DFT results

At the r2SCAN level, Sc2AgS4 [Fd-3m] shows an intraband plasma frequency of 2.58 eV, a Fermi velocity vF (rms) of 3.67 ×10⁵ m/s and a ρ·λ of 28.2 ×10⁻¹⁶ Ω m².
According to MS-PBEl, WTiCs2N4 [I-4] (remark: doubtful) has a computed VBM–CBM gap of 1.66 eV.
According to HSE06, ZnIrPt2 [Cmmm] has a frequency of the lowest Γ-point optical mode (negative values denote imaginary frequencies) of 62.82 cm-1.
At the HSE06 level, SnPtS2Se [C2/m] (remark: doubtful: it includes the strain energy of another functional's geometry) shows a ΔHf of -0.43 eV atom⁻¹.
At the r2SCAN+U level, nickel sulphate [Pmn2_1] shows a root-mean-square displacement of Ni along one axis at 298 K of 0.076 Å, a root-mean-square displacement of S along one axis at 298 K of 0.065 Å and a root-mean-square displacement of O along one axis at 298 K of 0.085 Å.
At the optB86b-vdW+SOC level, OsFrF6 [R-3m] (-2% biaxial strain parallel to (10-10)) shows a magnetic moment per atom of 0.35 μB per atom.
At the HSE06 level, a La vacancy defect (VLa) in InLaS3 [Pnma] shows a trap level Et − Ev (-/3-) of 1.14 eV and a trap depth Ec − Et (-/3-) of 0.65 eV.
According to HSE06 + SOC, conduction-band electrons in TaInO3 [C2/m] has a thermopower at room temperature for a doping level of 1e+18 cm⁻³ of -491 μV/K, a thermopower at room temperature for a doping level of 1e+19 cm⁻³ of -295 μV/K, a thermopower at room temperature for a doping level of 1e+20 cm⁻³ of -122 μV/K and a thermopower at room temperature for a doping level of 1e+21 cm⁻³ of -48 μV/K.
According to r2SCAN, RhMgLa [Pnma] has an intraband plasma frequency of 3.35 eV, a Fermi velocity vF (rms) of 4.34 ×10⁵ m/s, a ρ·λ of 20.7 ×10⁻¹⁶ Ω m², an ωp,min of 2.87 eV, a maximum plasma energy ħω_p of 3.62 eV and a ρ × λ (best axis) of 16.8 ×10⁻¹⁶ Ω m².
At the r2SCAN level, RhCoW2 [I4/mmm] shows a ΔHf of 0.04 eV atom⁻¹.
At the r2SCAN+rVV10 and r2SCAN level, tetradymite-type Bi2Te2Se [R-3m] shows a dimensionless Fröhlich coupling strength for electrons of 0.311, a polaron binding energy E_pol (electron) of 5.1 meV, a m*_pol (electron) of 0.12 mₑ, a hole Fröhlich coupling constant of 0.409, a polaronic binding energy of a hole of 6.7 meV and a polaron-renormalized hole effective mass of 0.21 mₑ.
According to r2SCAN and r2SCAN+rVV10, AlScTe3 [Ama2] (remark: signs depend on the cell's orientation) has an electro-optic coefficient r33 of 2.58 pm/V, an electro-optic coefficient r23 of -1.13 pm/V, an electro-optic coefficient r51 of -0.87 pm/V, an electro-optic coefficient r42 of -0.25 pm/V and an electro-optic coefficient r13 of -0.04 pm/V.
At the r2SCAN level, a neutral Hf vacancy defect (VHf) in ordered Hf0.5Zr0.5O2 [P-1] (Hf-rich) shows a ΔM_tot of 0.0 μB.
At the r2SCAN level, Au2Cu2Ni [C2/m] shows a Cu–Au nearest-neighbor distance of 2.60 Å and a Ni–Au nearest-neighbor distance of 2.61 Å.
At the r2SCAN level, RhTlNa2O4 [P2/m] shows a Vzz at the Tl nucleus of 18.1 ×10²¹ V/m², a ηQ(Tl) of 0.53, a Vzz at the Rh nucleus of -4.82 ×10²¹ V/m² and a ηQ(Rh) of 0.21.
At the r2SCAN level, CuMoHf2 [Fm-3m] shows a hafnium 5d density of states at the Fermi energy per eV per hafnium atom of 0.67, a molybdenum 4d density of states at the Fermi energy per eV per molybdenum atom of 0.55 and a copper 3d density of states at the Fermi energy per eV per copper atom of 0.16.
At the r2SCAN level, CrHf6As2 [P-62m] shows an average Hf Bader charge of 0.91 e, an average Cr Bader charge of -1.68 e and an average As Bader charge of -1.89 e.
At the r2SCAN level, Sn7Ir2La3 [Cmmm] shows a cell volume per atom of 25.8 Å^3/atom.
According to r2SCAN, tetragonal lanthanum orthovanadate [I4_1/amd] has a total (electronic + ionic) dielectric constant of 12.0.
According to PBEsol, VNbCSn [P-6m2] has a cell volume per atom of 14.3 Å^3/atom.
According to r2SCAN, SrSn3 [R-3m] has a 400–700 nm absorption cross section per volume of a sphere in water in the small-particle limit of 13 μm²/μm³ and a 700–1350 nm absorption cross section per volume of a sphere in water in the small-particle limit of 2.9 μm²/μm³.
At the r2SCAN level, disodium zinc pyrophosphate [P4_2/mnm] (remark: has imaginary modes) shows a wavenumber of the most imaginary phonon mode of -97 cm-1 and an upper limit of the phonon spectrum of 1241 cm-1.
According to r2SCAN+rVV10, Li4GeS4 [Pnma] has a lattice parameter a of 14.005 Å, a lattice parameter b of 7.705 Å and a unit cell dimension c of 6.128 Å. As measured, Li4GeS4 (Pnma) has a = 14.034, b = 7.755, c = 6.15 Å (diffraction, on the paper's own axes).
At the r2SCAN level, MgTe2O5 [Pbcn] shows a dimensionless Fröhlich coupling strength for electrons of 3.27, a polaron binding energy E_pol (electron) of 176 meV, a m*_pol (electron) of 2.4 mₑ, a hole Fröhlich coupling constant of 2.57, a polaronic binding energy of a hole of 138 meV and a polaron-renormalized hole effective mass of 1.2 mₑ.